First-principles data

revTPSS gives KInSe2 (C2/c) a computed band gap Eg of 1.8 eV. Experimentally, KInSe2 (C2/c) has an optical gap of 2.71 eV (at an unstated temperature, from a Tauc plot of absorption, on a film). r²SCAN+rVV10 gives Rb₂AgCl₃ (rubidium silver chloride) (Pnma) a second-order elastic constant C44 of 9.8 GPa, a second-order elastic constant C55 of 9.2 GPa and a second-order elastic constant C66 of 12.8 GPa. r2SCAN predicts that LaMg₂SnSi (lanthanum magnesium tin silicide) (I4mm) has a spectral position of the reflectivity minimum of 480 nm and a reflectance R(λ_dip) of 47 %. r²SCAN+rVV10 predicts that CaO₈Te₃ (C2/c) has an E_form of -1.6 eV per atom. r2SCAN gives H₈O₈SnSr₂ (P2₁/c) a square root of the a-axis mean-square displacement of Sr at 298 K of 0.094 Å, a u_rms(Sr) along b at 298 K of 0.095 Å, a Sr c-axis RMS displacement at 298 K of 0.088 Å, a square root of the a-axis mean-square displacement of Sn at 298 K of 0.080 Å, a u_rms(Sn) along b at 298 K of 0.079 Å and a Sn c-axis RMS displacement at 298 K of 0.076 Å. r2SCAN gives Sr2FeZnO6 (Fm-3m) a reflectance R at λ = 589 nm of 45.95 %, an optical constant k at λ = 589 nm of 2.445, a refractive index at a wavelength of 193 nm of 1.303 and an optical constant k at λ = 193 nm of 0.290. r2SCAN predicts that the (101) surface of RbReO4 (I41/a) (ending in Rb over O) has an isotropic surface stress f (tensile positive) of 0.0 N/m. HSE06 gives C on N's site next to Ge on Ga's site in wurtzite GaN (P63mc) (remark: the host may rearrange around C_N(+3)) a binding energy (positive = bound) for EF at the VBM of 0.03 eV. HSE06 gives the complex formed by an Y-for-Ca substitution and a Na-for-Ca substitution in α-calcium fluoride (remark: the host may rearrange around Na_Ca–Y_Ca(-2)) a metastable (-1/-2) charge transition level above the VBM of 9.10 eV and a metastable (-1/-2) charge transition level below the CBM of 0.35 eV. r²SCAN+rVV10 gives C12H12B2F4N4O (P21) an average volume per atom of 9 Å3/atom. r2SCAN gives Y₃Pd₇P₄ (yttrium palladium phosphide) (C2/m) a CIELAB lightness L* of 71, an a* of 0.00, a b* (CIELAB color) of -1 and a C* value in CIELAB color space of 1. r2SCAN gives Mo2CuAl9 (P312) a cell length a of 4.862 Å and a lattice parameter c of 8.715 Å.